Computed values

crystal & space group & system & method & remark & result & observed \\
\hline
Rh$_{3}$Cd$_{2}$In & P4/mmm, tetragonal & - & r²SCAN & - & computed band gap 0.00 eV & - \\
In$_{16.3}$Zn$_{15.1}$Ga$_{11.6}$O$_{57}$ glass & - & - & r²SCAN+rVV10 & a learned potential made the glass & density 6.043 g/cm³; Young's modulus 99.148 GPa; mean coordination of the cations 4.795; mean bond length 2.034 Å; formation energy -1.770 eV/atom & - \\
Nd$_{2}$AuP$_{2}$O & C2/m, monoclinic & - & r²SCAN & - & interband ε2 (0.5 eV) 3.1; interband ε2 (0.75 eV) 8.5; interband ε2 (1 eV) 5.0; interband ε2 (1.25 eV) 3.9; interband ε2 (1.5 eV) 6.6; interband ε2 (2 eV) 7.3 & - \\
SrGa$_{2}$P$_{2}$ & R$\bar{3}$m, rhombohedral & - & rev-vdW-DF2 & - & computed band gap 0.15 eV & - \\
SrCoRuSi$_{2}$ & I$\bar{4}$m2, tetragonal & - & r²SCAN & - & quadrupole coupling size (Co) 13.2 MHz; highest NQR line (Co) 2.82 MHz; field gradient Vzz (Ru) 3.92 ×10²¹ V/m²; field gradient's asymmetry (Ru) 0.00; quadrupole coupling size (Ru) 43.6 MHz; highest NQR line (Ru) 13.1 MHz & - \\
Na$_{4}$TcO$_{5}$ & I4, tetragonal & - & r²SCAN & - & lattice constant a 7.059 Å; lattice constant c 5.002 Å & - \\
InGa5N3As3 & P3m1 & - & r²SCAN & - & density 5.801 g/cm³; mean distance to the nearest neighbour 2.157 Å; lattice constant a 3.626 Å; lattice constant c 18.36 Å; mean distance from the N site to its 4 nearest neighbours 2.118 Å & - \\
MnNiGa & P63/mmc & - & MACE-MPA-0 (machine-learned potential) & - & volume 13.0 Å³/atom & - \\
Ti$_{2}$CuZn & P4/mmm, tetragonal & - & r²SCAN & - & states at the Fermi level per eV per atom of its element (Ti 3d) 1.02; states at the Fermi level per eV per atom of its element (Cu 3d) 0.18; states at the Fermi level per eV per atom of its element (Zn 3d) 0.011 & - \\
CrB-type YGe & Cmcm, orthorhombic & (010) facet & r²SCAN & - & surface energy 1.02 J/m2 & - \\
Ca$_{8}$Pt$_{2}$Ag & Cm, monoclinic & - & r²SCAN & - & elastic constant (C44) 12.3 GPa; elastic constant (C55) 13.7 GPa; elastic constant (C15) -4.3 GPa; elastic constant (C25) -0.2 GPa; elastic constant (C35) 3.6 GPa & - \\
ZnHfN$_{2}$ & R$\bar{3}$m, rhombohedral & - & M06 & - & computed smallest direct gap 4.614 eV & - \\
silver aluminate (11$\bar{2}$0) covered by zinc silicon nitride (100), coincidence cell 2 & - & - & r²SCAN+rVV10 & - & work of separation 2.27 J/m²; shortest distance across 1.68 Å; interface dipole 0.758 eV & - \\
Ga5SbAs4 & I-4m2 & - & PET-MAD-S 1.6 (machine-learned potential) & - & shear modulus (Hill average) 38.45 GPa; Young's modulus (Hill average) 95.00 GPa; elastic constant C11 117.2 GPa; elastic constant C12 20.49 GPa; elastic constant C13 42.01 GPa; elastic constant C33 95.12 GPa & - \\
C38-type manganese aluminum germanide & - & - & r²SCAN+rVV10, from the Fermi surface & - & mean plasma frequency 3.62 eV & - \\
body-centered cubic vanadium & - & - & r²SCAN & metallic, and in good metals electrons carry most of the heat & electronic thermal conductivity by Wiedemann Franz at 300 K 26 W/(m K); bulk over shear modulus 6.65; longitudinal sound speed 6.05 km/s; transverse sound speed 2.14 km/s; mean sound speed 2.43 km/s; Debye temperature 306 K; minimum lattice thermal conductivity 1.0 W/(m K) & longitudinal speed of sound = 6 km/s (polycrystal, 293 K), transverse speed of sound = 2.78 km/s (polycrystal, 295 K, ultrasonic interferometry), Debye temperature = 380 K (bcc, calorimetric) \\
MgZn2Se3 & P3m1 & - & M06-HF & - & computed smallest direct gap 7.702 eV & - \\
Ba2In3Sn2 & C2/m & - & r²SCAN & - & interband ε2 (0.5 eV) 49; interband ε2 (0.75 eV) 45; interband ε2 (1 eV) 31; interband ε2 (1.25 eV) 27; interband ε2 (1.5 eV) 25; interband ε2 (2 eV) 21 & - \\
HfZr$_{3}$S$_{8}$ & R$\bar{3}$m, rhombohedral & n-type conduction & HSE06+SOC & - & Seebeck coefficient at 600 K (doping 1e+18 per cm³) -634 μV/K; Seebeck coefficient at 600 K (doping 1e+19 per cm³) -437 μV/K; Seebeck coefficient at 600 K (doping 1e+20 per cm³) -246 μV/K; Seebeck coefficient at 600 K (doping 1e+21 per cm³) -90 μV/K & - \\
Ca$_{3}$Au$_{4}$In$_{4}$ & Immm, orthorhombic & - & r²SCAN & - & mean Bader charge (Ca) 1.44 e; mean Bader charge (Au) -1.32 e; mean Bader charge (In) 0.24 e & - \\
Cs$_{2}$Te$_{3}$ & Cmc2$_{1}$, orthorhombic & - & r²SCAN+SOC & The undoped crystal's own electrons and holes change the coefficient by 10 μV/K or more up to 10¹⁸ per cm³ at 600 K and up to 10¹⁹ at 900 K, and the second set's often at heavier doping and lower temperature too. Those values, of which some even have their sign reversed, hang on the gap, and on giving electrons and holes the same relaxation time. r2SCAN usually makes a gap too narrow. HSE06 gives these bands a gap of 1.08 eV & undoped conductivity over relaxation time (a, 600 K) 0.021 ×10¹⁸ per Ω m s; undoped conductivity over relaxation time (a, 900 K) 0.36 ×10¹⁸ per Ω m s; undoped conductivity over relaxation time (c, 600 K) 0.012 ×10¹⁸ per Ω m s; undoped conductivity over relaxation time (c, 900 K) 0.22 ×10¹⁸ per Ω m s & - \\
CaScAlSiO$_{6}$ & P2$_{1}$/c, monoclinic & calculated at 300 K & r²SCAN & - & median free path (heat carriers) 23 nm; median speed (heat carriers) 3.9 km/s; median lifetime (heat carriers) 5.1 ps & - \\
Ge$_{4}$Se$_{9}$ & Pca2$_{1}$, orthorhombic & I incorporated on the Se sublattice, Wyckoff position 4a at (0.15, 0.3, 0.09), chemical potentials most favourable to the defect & r²SCAN+rVV10 with HSE06 band edges & - & formation energy with Fermi level in mid gap 2.07 eV & - \\
Rb$_{3}$SbS$_{3}$ & P2$_{1}$3, cubic & calculated at 300 K & r²SCAN+rVV10 & - & frequency below which heat is carried (50%) 22 cm-1; frequency below which heat is carried (90%) 42 cm-1 & - \\